{"compound": "tetragonal MgO4SnZn", "space_group": "P4122", "method": "a hybrid's calculation of manganese's light (HSE06 ΔSCF on r2SCAN+U's structure, scaled to measurement)", "energy of Mn²⁺'s emission [eV]": 2.42}
{"compound": "rhombohedral InLa2Rh3", "space_group": "R-3m", "method": "DFT-r2SCAN", "unscreened plasma energy of free electrons [eV]": 3.52, "least unscreened plasma energy over polarisations [eV]": 3.35, "lowest plasmon [eV]": 11.89, "plasmonic quality −ε1/ε2 at 633 nm": 0.04, "sunlight absorbed by an opaque piece [%]": 43, "daylight through a 10 nm film [%]": 23}
{"compound": "monoclinic B2BaF8", "space_group": "C2/m", "method": "DFT-r2SCAN", "highest polar longitudinal frequency [cm-1]": 1215}
{"compound": "Ru3Y/amorphous HfO2", "method": "r2SCAN with HSE06 band edges", "remark": "a learned potential made the glass; doubtful", "hole barrier [eV]": 4.248}
{"compound": "a-Hf0.6La0.4O0.79N0.67", "method": "r2SCAN+rVV10", "remark": "a learned potential made the glass", "mean Born charge (Hf) [e]": 4.44, "mean Born charge (La) [e]": 4.20, "mean Born charge (N) [e]": -3.23, "mean Born charge (O) [e]": -2.72}
{"compound": "rhombohedral BaInRh2(11-20) slab", "space_group": "R-3m", "system": "film thickness 11.5 Å", "method": "BEEF-vdW", "remark": "doubtful: it includes the strain energy of another functional's geometry", "surface energy [J/m²]": 0.8}
{"compound": "rhombohedral AlAsGaP", "space_group": "R3m", "method": "DFT-HSE06", "computed band gap [eV]": 2.1}
{"compound": "monoclinic Ba3Pb2Sn2Zn2", "space_group": "Cm", "method": "DFT-HSE06", "volume [Å³ per atom]": 34}
{"compound": "orthorhombic Cu2GeSe4Zn", "space_group": "Pmn21", "method": "SOGGA11-X", "computed band gap [eV]": 2.8, "measured": "Cu2GeSe4Zn (phase not stated): band gap 1.6 eV (direct)"}
{"compound": "cubic AlNbO6Pb2", "space_group": "Fm-3m", "method": "PET-OMat-S (machine-learned potential)", "lowest optical phonon at the zone centre (negative if imaginary) [cm⁻¹]": -35.45}
{"compound": "orthorhombic PtS3Y4", "space_group": "Cmmm", "method": "DFT-r2SCAN", "reflectance (450 nm) [%]": 27, "reflectance (550 nm) [%]": 32, "reflectance (633 nm) [%]": 32, "reflectance (650 nm) [%]": 33}
{"compound": "Ta2Co/diamond (111) stack", "method": "DFT-r2SCAN", "interface energy [J/m²]": 2.19}
{"compound": "tetragonal AlAsP4Sb4", "space_group": "I-4m2", "method": "PET-OMAD-S (machine-learned potential)", "lowest optical phonon at the zone centre (negative if imaginary) [cm⁻¹]": -58.83}
{"compound": "rhombohedral AsP3", "space_group": "R3m", "method": "r2SCAN+rVV10", "mean electron effective mass [electron masses]": 0.29}
{"compound": "monoclinic Cu2MgSSiTe3", "space_group": "Cm", "method": "r2SCAN+rVV10", "rms displacement along one axis at 0 K (Cu) [Å]": 0.053, "rms displacement along one axis at 0 K (Mg) [Å]": 0.063, "rms displacement along one axis at 0 K (Si) [Å]": 0.050, "rms displacement along one axis at 0 K (Te) [Å]": 0.040, "rms displacement along one axis at 0 K (S) [Å]": 0.052}
{"compound": "cubic HoNiSb", "space_group": "F-43m", "method": "DFT-r2SCAN", "vibrational free energy (50 K) [meV/atom]": 26, "vibrational free energy (100 K) [meV/atom]": 21, "vibrational free energy (200 K) [meV/atom]": 0.0, "vibrational free energy (298 K) [meV/atom]": -33, "vibrational free energy (600 K) [meV/atom]": -176, "vibrational free energy (1000 K) [meV/atom]": -427}
{"compound": "trigonal Bi2Mg2Sr", "space_group": "P-3m1", "system": "Te dopant on a Bi site (TeBi)", "method": "r2SCAN+rVV10 with HSE06 band edges", "transition level above valence band (+1/0) [eV]": 1.12, "transition level below conduction band (+1/0) [eV]": 0.00}
{"compound": "Tl4SbAsBi2", "space_group": "I-4", "method": "WC", "volume [Å³ per atom]": 37}
{"compound": "cubic Er4Ge6Rh7", "space_group": "Im-3m", "method": "DFT-r2SCAN", "formation energy [eV per atom]": -1.0}
{"compound": "Au3Zn2", "space_group": "Fdd2", "method": "DFT-r2SCAN", "bulk modulus [GPa]": 137}
{"compound": "MgCo5MnO12", "space_group": "P1", "method": "r2SCAN+U+rVV10", "formation energy [eV per atom]": -1.3}
{"compound": "orthorhombic CrLiO4Pd", "space_group": "Imma", "method": "DFT-HSE06", "computed least direct gap [eV]": 2.34}
{"compound": "rhombohedral Ba2O6SrTe", "space_group": "R-3", "system": "antisite Ba on the Sr sublattice (BaSr)", "method": "r2SCAN with HSE06 band edges", "remark": "further charges may be stable", "unpaired electrons (charge +1)": 1, "unpaired electrons (charge 0)": 0.00}
{"compound": "trigonal Br6LaRbZn", "space_group": "P-31c", "method": "r2SCAN+rVV10", "mean electron effective mass [electron masses]": 1.70}